Formula	Space group	Method	r2SCAN+U Reuss bulk modulus BR at 300 K [GPa]	experiment
CaMnO3	Pnma	r2SCAN+U, Reuss's bound at 300 K	184.2	bulk modulus 154.4 GPa (orthorhombic perovskite, powder, energy-dispersive XRD under pressure)
rhombohedral ordered BeFeGe0.5Si0.5O4	No. 146	r2SCAN+U, Reuss's bound at 300 K	145.8	-